Calculated properties

BaNbS3 [Pm-3m]; r²SCAN; unscreened plasma energy of free electrons: 4.06 eV; lowest plasmon: 1.31 eV; width of clear window above plasmon: 0.35 eV; sunlight absorbed by an opaque piece: 58 %; daylight through a 10 nm film: 52 %; mean interband ε2 from 800 to 2500 nm: 0.41
BaAgN [C2/m]; r2SCAN+rVV10; wavelength (dip in reflectance): 670 nm; reflectance (dip in reflectance): 40 %
Ca$_{2}$Pt$_{4}$InSn$_{3}$ [P$\bar{4}$m2]; r²SCAN; unscreened plasma energy of free electrons: 4.67 eV; least unscreened plasma energy over polarisations: 2.99 eV; lowest plasmon: 12.11 eV; plasmonic quality −ε1/ε2 at 633 nm: 0.71; sunlight absorbed by an opaque piece: 34 %; daylight through a 10 nm film: 37 %
hexagonal BN(0001)/cubic GaN(110); r2SCAN+rVV10; work of separation: 0.569 J/m²; shortest distance across: 1.62 Å; interface dipole: -0.155 eV
Cu$_{2}$TiSe$_{3}$ [C2/m], substitutional iron impurity at the copper site, site 4i at 0.04 0 0.16; r2SCAN with HSE06 band edges; transition level above valence band (+1/0): 0.23 eV; transition level below conduction band (+1/0): 0.60 eV; transition level above valence band (0/-1): 0.77 eV; transition level below conduction band (0/-1): 0.07 eV
AgMnIn$_{4}$S$_{8}$ [R3m], at 300 K; r²SCAN (remark: metallic, and in good metals electrons carry most of the heat; the lattice part leaves out scattering by electrons, so may be too high); lattice thermal conductivity within one 100 nm grain (a): 1.4 W/(m K); lattice thermal conductivity within one 100 nm grain (b): 1.4 W/(m K); lattice thermal conductivity within one 100 nm grain (c): 1.3 W/(m K)
Na$_{2}$BaNb$_{2}$O$_{7}$ [Imm2]; r²SCAN; energy above hull: 30 meV/atom; cohesive energy: 5.90 eV/atom; density: 4.89 g/cm³
CaInF$_{5}$ [C2/c], native fluorine interstitial, in the growth that favours it most; r2SCAN with HSE06 band edges; formation energy with Fermi level in mid gap: -0.23 eV
La$_{8}$Au$_{2}$Ga [C2/m]; r²SCAN; bulk modulus: 36 GPa
Sr$_{2}$MgTaO$_{5}$F [Cm], ion: Mn2+; a hybrid's calculation of manganese's light (HSE06 ΔSCF on r2SCAN+U's structure, scaled to measurement); energy of Mn²⁺'s emission: 1.63 eV
Pt$_{2}$CuAu$_{6}$ [C2/m]; r²SCAN; states at Fermi level with spin-orbit coupling: 0.36 per eV per atom
AgTiMoO6 [No. 1]; r²SCAN; shear modulus: 45.5 GPa; Young's modulus: 119 GPa; Poisson ratio: 0.31; density: 5.32 g/cm³; hydrostatic bulk modulus: 81.9 GPa; universal anisotropy index: 1.8
Hf3ZrSe5Te3 [P3m1]; r2SCAN+rVV10; volume: 27.3 Å³ per atom
Cs$_{2}$NbI$_{5}$Br [I4mm]; HSE; calculated band gap: 1.33 eV
Mo3Mn3B8 [Pmm2]; r2SCAN+DMFT at 600 K with a fixed double counting, paramagnetic; paramagnet's gap by DMFT: 0.0 eV; largest instantaneous local moment along one axis by DMFT: 2.41 μB; paramagnet's largest lasting local moment along one axis by DMFT: 1.65 μB
Co2GeS4 [I-42m]; r2SCAN+rVV10; net moment: 0.00 μB per atom
(11$\bar{2}$0) BaZn surface [P6$_{3}$/mmc], 11.5 Å film; r2SCAN+SOC; work function: 2.58 eV
NaRbLa2O4 [P-6m2]; r²SCAN; volume: 18.1 Å³ per atom
CaMn8S16 [P-3m1]; r2SCAN+rVV10; resistivity times mean free path along worst axis: 183 ×10⁻¹⁶ Ω m²; spin polarisation of current: 100 %
USe2I2 [No. 2]; r2SCAN+rVV10; sizes of spin moments (with spin-orbit coupling, U): 1.91 μB
AuInO$_{2}$ [R$\bar{3}$m]; RPA@r2SCAN; energy of formation: -1.16 eV per atom
delafossite copper indium oxide; LDA+U; volume: 13.2 Å³ per atom [experiment: volume = 13.60 Å³/atom (diffraction)]
Ba0.5Pb0.5Hf0.25Sn0.75O3/BiLu0.25Sc0.75O3 heterojunction, (001) orientation, at the in-plane lattice constant of BiLu0.25Sc0.75O3; a dielectric-dependent hybrid+SOC; hole barrier from the first layer into the second: -0.624 eV; calculated first layer's gap: 4.290 eV; calculated second layer's gap: 3.523 eV
Sr$_{2}$MgPt$_{3}$Si$_{4}$ [P$\bar{4}$m2]; r²SCAN; interband ε2 (0.5 eV): 57; interband ε2 (0.75 eV): 42; interband ε2 (1 eV): 21; interband ε2 (1.25 eV): 20; interband ε2 (1.5 eV): 19; interband ε2 (2 eV): 10
KNp$_{2}$Se$_{6}$ [Immm]; r2SCAN+rVV10; sizes of spin moments (with spin-orbit coupling, Np): 3.27 μB; net spin moment (with spin-orbit coupling): 6.75 μB per formula unit
LiSrCuF$_{6}$ [P312], substitutional bromine impurity at the fluorine site, 1 in 18; DD-RSH-CAM (remark: doubtful); calculated widest gap near the Fermi level: 4.518 eV
PtSi3P2 [P1]; r2SCAN+rVV10; shear modulus: 92 GPa; Young's modulus: 225 GPa
MgRu2Sb [Fm-3m]; r²SCAN; absorption of a small sphere in water (400 to 700 nm): 13 μm²/μm³; absorption of a small sphere in water (700 to 1350 nm): 12 μm²/μm³
orthorhombic Y2TiO5 [Pnma], O vacancy, site 4c at 0.27 0.25 0.38; r2SCAN with HSE06 band edges (remark: further charges may be stable); zero phonon line (hole capture at charge +1): 3.60 eV; relaxation energy (hole capture at charge +1): 1.12 eV; mean phonon energy (hole capture at charge +1): 59 meV; lower bound on the Huang Rhys factor (hole capture at charge +1): 19.0; classical barrier to nonradiative capture (hole capture at charge +1): 1.36 eV; emission peak if radiative (hole capture at charge +1): 2.48 eV
Ba$_{2}$MgGa$_{4}$Ge$_{3}$ [P$\bar{4}$m2]; r²SCAN; nearest neighbours (Ga–Ge): 2.60 Å; nearest neighbours (Mg–Ga): 2.75 Å; nearest neighbours (Ba–Ga): 3.50 Å
V$_{2}$CoGa [P4/mmm]; r²SCAN; volume: 12.7 Å³ per atom
kawazulite (Bi$_{2}$Te$_{2}$Se); r2SCAN+rVV10; nearest neighbours (Bi–Te): 3.04 Å; nearest neighbours (Bi–Se): 3.10 Å